Computed values

Sn4SeS5 [C2/m] (at 300 K) was studied in r2SCAN+rVV10 (remark: metallic, and in good metals electrons carry most of the heat; the lattice part leaves out scattering by electrons, so may be too high), where its lattice thermal conductivity equals 1.3 W/(m K), its isotopically pure lattice thermal conductivity equals 1.3 W/(m K), its lattice thermal conductivity in 100 nm grains equals 1.1 W/(m K), its lattice thermal diffusivity equals 0.85 mm²/s, its isochoric heat capacity equals 1.52 MJ/(m³ K) and its heat capacity weighted anharmonic linewidth percent of frequency equals 5.0.
Within LAK, KAg2SbS4 [I-42m] is found to have a calculated band gap of 1.1 eV.
ScMgAuZn [F-43m] was studied in r2SCAN meta-GGA, where its interband ε2 (0.5 eV) equals 40, its interband ε2 (0.75 eV) equals 57, its interband ε2 (1 eV) equals 39, its interband ε2 (1.25 eV) equals 27, its interband ε2 (1.5 eV) equals 12 and its interband ε2 (2 eV) equals 7.7.
Pm-3m ScPt3(100) on I4/mcm CsN3(110) was studied in r2SCAN+rVV10, where its shortest distance across equals 2.07 Å and its interface dipole equals 1.81 eV.
Within r2SCAN, of the electrons alone, at long wavelengths, tetragonal TlInTe2 [I4/mcm] is found to have a birefringence of 0.189 and a refractive index of 3.349.
Within r2SCAN meta-GGA, the (021) surface of Sr2PtSb2 [Cmc21] (remark: may be polar) is found to have a surface energy of 0.8 J/m².
Within DFT (PBEsol), FrTl2NbS4 [I-42m] (-1.6% uniaxial strain along [110]) is found to have a lowest optical phonon at the zone centre (negative if imaginary) of 24.57 cm⁻¹, a mean electronic relative permittivity of 5.849 and a long-wavelength refractive index (mean over directions) of 2.418.
Within WC, MgCo6GaC2 [Fm-3m] (FM) is found to have a density of states within about 0.2 eV of the Fermi level of 0.755 states/eV per atom, a spin polarisation near the Fermi level of -19.88 % and a largest spin moment on one atom of 0.130 μB.
Within r2SCAN+rVV10, RbInTe2 [R-3m] is found to have a shear modulus of 15 GPa and a Young's modulus of 39 GPa.
Within r2SCAN meta-GGA, Mg3Zn2Ga3 [Cmcm] is found to have a formation energy of -0.1 eV per atom.
L21 TaCo2Ga ((001) in-plane biaxial strain of -1.2%) was studied in r2SCAN meta-GGA, where its volume equals 13 Å³ per atom. In experiments on unstrained TaCo2Ga (Fm-3m), the volume is 12.99 Å³/atom (diffraction).
C24H22Cl2N4O6 [P-1] was studied in r2SCAN+SOC, where its valence spin splitting equals 0.00 meV, its valence spin splitting coefficient α equals 0.00 eV Å, its conduction spin splitting equals 0.00 meV and its conduction spin splitting coefficient α equals 0.00 eV Å.
Within G0W0+BSE, CdB2O4 [I4/m] (-3.6% uniaxial strain along [001]) is found to have a binding energy of the lowest direct exciton of 0.718 eV and a refractive index at 589 nm with excitons of 1.793.
CaMg2Br6 [C2/m] was studied in r2SCAN+rVV10, where its formation energy equals -1.9 eV per atom.
Ca2LuNbO6 [P21/c] was studied in r2SCAN meta-GGA (remark: without LO-TO splitting), where its highest zone-center phonon frequency equals 777 cm⁻¹.
Within r2SCAN+U, Ni7CoTa16O48 [C2/m] is found to have a bulk modulus of 210 GPa.
Within r2SCAN meta-GGA, Nb2O5 [P1] is found to have an elastic constant (C11) of 276 GPa, an elastic constant (C12) of 114 GPa, an elastic constant (C13) of 90.9 GPa, an elastic constant (C22) of 316 GPa, an elastic constant (C23) of 49.8 GPa and an elastic constant (C33) of 318 GPa.
TiRhSi [Pnma] was studied in r2SCAN meta-GGA (remark: metallic, and in good metals electrons carry most of the heat), where its electronic thermal conductivity by Wiedemann Franz at 300 K equals 6.4 W/(m K), its bulk over shear modulus equals 2.05, its longitudinal sound speed equals 6.95 km/s, its transverse sound speed equals 3.78 km/s, its mean sound speed equals 4.21 km/s, its Debye temperature equals 516 K and its minimum lattice thermal conductivity equals 1.4 W/(m K).
Zr3Co2Ga3 [P-62m] (sheared by +2.25% between the [1-100] and [0001] axes) was studied in r2SCAN meta-GGA, where its mean distance to the nearest neighbour equals 2.629 Å, its shortest distance from Co to its first shell of neighbours equals 2.599 Å and its longest distance from Co to its first shell of neighbours equals 2.675 Å.
Within rVV10, Na2H11PO8 [Pmn21] (+3% [100] uniaxial strain) is found to have a volume of 10 Å³ per atom. When unstrained Na2H11PO8 (Pmn21) is measured, the volume is 9.40 Å³/atom (diffraction).
Within r2SCAN meta-GGA, La2Sn2O7 pyrochlore is found to have a formation energy of -2.8 eV per atom. When it is measured, the formation enthalpy is -3091 kJ/mol (drop solution calorimetry with the oxides' enthalpies).
ordered Cu3Ta0.5Nb0.5Te4 [P-4m2] was studied in r2SCAN meta-GGA, where its bulk modulus equals 34 GPa.
Within HSE06 hybrid DFT, the (110) face of ordered BeGe0.5Si0.5N2 [I-4] (BeGeN2-terminated, with BeSiN2 beneath, from the bulk band edges) is found to have a surface ionization energy of 7.2 eV.
LiHf3Re2 [P-3m1] was studied in DFT (PBEsol), where its formation energy equals -0.2 eV per atom.
Within r2SCAN meta-GGA, Hf2CoZn [P4/mmm] is found to have a field gradient Vzz (Hf) of 2.38 ×10²¹ V/m², a field gradient's asymmetry (Hf) of 0.00, a quadrupole coupling size (Hf) of 194 MHz, a highest NQR line (Hf) of 41.6 MHz, a field gradient Vzz (Co) of -0.70 ×10²¹ V/m² and a field gradient's asymmetry (Co) of 0.00.
Within r2SCAN+rVV10, GaS [R3m] is found to have a volume of 22 Å³ per atom. In the lab, GaS (P63/mmc) shows a volume of 21.57 Å³/atom (diffraction).
La3Mg [C2/m] was studied in r2SCAN meta-GGA, where its interband ε2 (0.5 eV) equals 99, its interband ε2 (0.75 eV) equals 72, its interband ε2 (1 eV) equals 53, its interband ε2 (1.25 eV) equals 41, its interband ε2 (1.5 eV) equals 35 and its interband ε2 (2 eV) equals 22.
BaPdWO6 [P312] was studied in r2SCAN meta-GGA, where its highest polar longitudinal frequency equals 687 cm-1.
InBr [I41/amd] was studied in r2SCAN+rVV10, where its electrons per atom (filled shells, In 5s) equals 1.8, its band centre from the valence band top (filled shells, In 5s) equals -3.45 eV, its electrons per atom (filled shells, In 5p) equals 1.0, its electrons per atom (filled shells, Br 4p) equals 5.3 and its band centre from the valence band top (filled shells, Br 4p) equals -3.41 eV.
Within PET-OMat-S (machine-learned potential), Ti2Nb4Mo8AlAg [C2/m] is found to have a transverse speed of sound in a polycrystal of 2.230 km/s and an elastic Debye temperature of 295.5 K.
Ca2Pt2Ag [Immm] was studied in r2SCAN meta-GGA (remark: metallic, and in good metals electrons carry most of the heat), where its bulk over shear modulus equals 2.86, its longitudinal sound speed equals 3.76 km/s, its transverse sound speed equals 1.84 km/s, its mean sound speed equals 2.06 km/s, its Debye temperature equals 221 K and its minimum lattice thermal conductivity equals 0.53 W/(m K).
La3Cu3Zn [Cmcm] was studied in r2SCAN meta-GGA, where its states at the Fermi level equals 0.91 per eV per atom.